compound  symmetry  case  theory  remark  result  measured
Rb<sub>2</sub>Y<sub>2</sub>TiSe<sub>6</sub>  C2/m, No. 12  -  r²SCAN+rVV10  -  volume 30.3 A^3/atom  -
La<sub>2</sub>Pt<sub>4</sub>Sn<sub>3</sub>Ge  P-4m2, No. 115  -  r2SCAN  -  ratio of absorption cross-section to particle volume for a small sphere suspended in water at wavelengths of 400 to 700 nm 22 μm²/μm³; ratio of absorption cross-section to particle volume for a small sphere suspended in water at wavelengths of 700 to 1350 nm 6.7 μm²/μm³  -
CaSbAsO<sub>6</sub>  P-31m, No. 162  -  mBJ  doubtful  hole effective mass (harmonic mean over directions) 5.573 m0  -
B2 HoZn  -  -  r2SCAN  -  imaginary part of the interband dielectric function at 0.5 eV 13; imaginary part of the interband dielectric function at 0.75 eV 13; imaginary part of the interband dielectric function at 1 eV 13; imaginary part of the interband dielectric function at 1.25 eV 18; imaginary part of the interband dielectric function at 1.5 eV 19; imaginary part of the interband dielectric function at 2 eV 19  -
Sc3NiPd2Al3  P-62m  -  r2SCAN  -  compression modulus 117 GPa  -
NiPdZn<sub>4</sub>  C2/m, No. 12  -  r2SCAN  -  ħω_p 7.19 eV; root mean square (RMS) electron velocity on the Fermi surface 9.04 ×10⁵ m/s; ρλ 9.13 ×10⁻¹⁶ Ω m²; smallest principal plasma frequency 5.78 eV; highest plasma frequency ω<sub>p</sub> in any direction 7.90 eV; ρλ product along the best axis 7.81 ×10⁻¹⁶ Ω m²  -
Zn<sub>5</sub>Hg<sub>2</sub>Se<sub>7</sub>  R3m, No. 160  -  HSE06  -  density ρ 6.114 g/cm³; average nearest-neighbor distance 2.492 Å; lattice parameter a 4.117 Å; cell length c 71.11 Å; ⟨d<sub>NN</sub>⟩ (Zn site, 4-fold coordination) 2.491 Å  -
Pt<sub>4</sub>Co<sub>4</sub>Ge  I4/mmm, No. 139  -  PBEsol  -  compression modulus 230 GPa  -
ordered Sr<sub>0.25</sub>Ca<sub>0.75</sub>Ag  P4/mmm, No. 123  -  r2SCAN  -  Sr 4d partial density of states at the Fermi level per eV per Sr atom 1.17; Ca 3d partial density of states at the Fermi level per eV per Ca atom 0.82; Ag 4d partial density of states at the Fermi level per eV per Ag atom 0.032  -
Ge<sub>2</sub>SiSe<sub>6</sub>  C2/c, No. 15  -  r²SCAN+rVV10 and r²SCAN  -  Frohlich constant for electrons 0.710; electron-polaron binding energy E<sub>b</sub> 19 meV; electron polaron mass 0.62 m0; valence-band Fröhlich constant 1.05; hole-polaron binding energy E<sub>b</sub> 28 meV; polaronic hole mass 1.5 m0  -
Y<sub>2</sub>AgSn  Amm2, No. 38  -  PBEsol  -  ν<sub>VRH</sub> 0.291; speed of sound (longitudinal, polycrystalline) 4.190 km s⁻¹; polycrystalline transverse sound velocity 2.276 km s⁻¹; Debye characteristic temperature from elastic data 256.7 K  -
CuPt-ordered In<sub>0.5</sub>Ga<sub>0.5</sub>Sb  -  -  r²SCAN+rVV10  -  volume 31.6 A^3/atom  -
CdZn<sub>5</sub>Te<sub>6</sub>  P3m1, No. 156  with the lattice vectors of MgZn<sub>5</sub>Te<sub>6</sub>  PBEsol  -  lowest q = 0 optical phonon frequency ν<sub>opt</sub> (minus sign if imaginary) 22.96 1/cm  -
NbPtSi  Pnma, No. 62  -  HSE06  -  volume 15.0 A^3/atom  volume = 15.00 Å³/atom (diffraction)
La<sub>12</sub>Co<sub>5</sub>Bi  Immm, No. 71  -  r2SCAN  -  magnetic transition temperature (MFA) 321 K; paramagnetic Curie–Weiss temperature 265 K  -
CuPt  P4/mmm, No. 123  -  EAM (force field)  -  lowest q = 0 optical phonon frequency ν<sub>opt</sub> (minus sign if imaginary) 152.9 1/cm  -
Li<sub>2</sub>VWO<sub>6</sub>  P1, No. 1  -  r²SCAN+U  -  m<sub>e</sub>* (DOS) 4.4 m0; effective conduction band density of states (300 K) 2.4e+20 per cm³; gap to the next-higher conduction band in the same spin channel 0.08 eV; m<sub>h</sub> 8.2 m0; valence band DOS mass 9.7 m0; valence-band effective DOS at room temperature 7.6e+20 per cm³  -
BaLaNbVO<sub>6</sub>  I-4, No. 82  -  r2SCAN  -  site magnetic moment (max.) 1.89 Bohr magnetons; μ<sub>0M</sub> 0.00 T; FM stabilisation energy against the most favourable competing order -70 meV per magnetic atom  -
BaSrPt2  Amm2  -  r2SCAN  -  average QTAIM atomic volume of Ba 26.6 Å3; average QTAIM atomic volume of Sr 20.0 Å3; average QTAIM atomic volume of Pt 32.7 Å3  -
Sc2MnOs2Sn  P-3m1  -  PBEsol  -  polycrystalline transverse sound velocity 2.644 km s⁻¹; Debye characteristic temperature from elastic data 346.7 K  -
TaRu<sub>2</sub>  P6<sub>4</sub>22, No. 181  under 4 GPa pressure  r2SCAN  -  volume strain ε<sub>V</sub> -1.434 %  -
CsCl<sub>2</sub>  I4/mmm, No. 139  -  r²SCAN+rVV10  -  average Bader charge of Cs 0.87 e; average Bader charge of Cl -0.43 e  -
Sb<sub>16</sub>Se<sub>3</sub>  R-3m, No. 166  -  r²SCAN+rVV10  -  worst-axis ρ<sub>0λ</sub> 170 ×10⁻¹⁶ Ω m²  -
Tl<sub>2</sub>PtBr<sub>2</sub>Cl<sub>4</sub>  I4/mmm, No. 139  -  r²SCAN+rVV10 shifted to the HSE06 gap  -  long-wavelength refractive index 2.24; ε<sub>∞</sub> 5.02; optical constant n at 589 nm 2.38; birefringence in the long-wavelength limit 0.085; double refraction for 589 nm light 0.140; E<sub>onset</sub> (direct absorption, α = 1/μm) 3.02 eV  -
Zr<sub>2</sub>SnO<sub>6</sub>  Pbcn, No. 60  -  r²SCAN+rVV10  -  volume 12.2 A^3/atom  -
Pt2Ge on CdSe(0001)  -  -  r²SCAN with HSE06 band edges  this method failed a lab check: a barrier's change between two contacts on one III–V crystal; this method failed a lab check: a barrier's change between two nitrides or other such compounds on Si or Ge  E<sub>c</sub> − E<sub>F</sub> at the interface 0.202 eV; E<sub>F</sub> − E<sub>v</sub> at the interface 1.21 eV  -
CeMn(PO4)2  P-3m1  -  r²SCAN+U  -  formation energy relative to the convex hull 94 meV per atom; density ρ 4.14 g/cm³  -
CdMnI<sub>4</sub>  C2/m, No. 12  -  r²SCAN+U+rVV10  -  formation energy relative to the convex hull 3 meV per atom; density ρ 5.34 g/cm³; DFT+SOC formation energy -0.760 eV atom⁻¹  -
IrBiP  P2<sub>1</sub>/c, No. 14  T/K = 600  r2SCAN  -  force from third-order IFCs as % of that from second-order IFCs at classical thermal displacements 19; four-phonon percentage of the total scattering rate of heat-carrying phonons 7; percent of lattice heat conduction due to interband phonon tunneling 1  -
Li4CaB10O16(OH)4  Pnc2  H vacancy, site 4c at 0.32 0.12 0.36, in the growth that favours it most  r²SCAN with HSE06 band edges  further charges may be stable  energy of formation for net charge 0 with the electron chemical potential at the VBM 1.75 eV; energy of formation for net charge -1 with the electron chemical potential at the VBM 3.82 eV  -
MgS (magnesium monosulfide)  F-43m, No. 216  -  full matrix elements in PBEsol, on HSE06's bands  -  electron mobility calculated with full electron–phonon matrix elements 230 cm² V⁻¹ s⁻¹; μ<sub>h</sub> from full matrix elements 8 cm² V⁻¹ s⁻¹  -
La<sub>2</sub>Mo<sub>2</sub>O<sub>9</sub> (lanthanum dimolybdate)  P1, No. 1  -  r2SCAN  -  volume 14.4 A^3/atom  -